tetragonal CaY₂In (P4/mmm, tetragonal) was studied in r2SCAN meta-GGA, where its formation enthalpy equals -0.29 eV atom⁻¹.
orthorhombic SrAgCl₄ (Pmmn, orthorhombic) was studied in r2SCAN+rVV10, where its formation enthalpy equals -1.71 eV atom⁻¹.
SnGeS3 (P-31m) was studied in MS2 (remark: doubtful: it includes the strain energy of another functional's geometry), where its formation enthalpy equals -0.33 eV atom⁻¹.
Within r2SCAN meta-GGA, triclinic Ba₁₀LaBi₉O₃₀ (P1̄, triclinic) is found to have a formation enthalpy of -2.12 eV atom⁻¹.
monoclinic Ni₃Ir₂Pt₂ (C2/m, monoclinic) was studied in r2SCAN meta-GGA, where its formation enthalpy equals 0.00 eV atom⁻¹.
Within DFT (PBEsol), orthorhombic RbAuSe (Cmcm, orthorhombic) (remark: doubtful: it relaxed to a cell whose proportions differ from the given one's by over 8%) is found to have a formation enthalpy of -0.66 eV atom⁻¹.
Within r2SCAN+D4, La2S3 (Pnma) is found to have a formation enthalpy of -2.55 eV atom⁻¹. In experiments on La2S3 (Pnma), the formation enthalpy is -1184 kJ/mol, or -2.454 eV per atom.
Within DFT-LDA, Cr2Pd3Pt3 (Fmmm) is found to have a formation enthalpy of -0.12 eV atom⁻¹.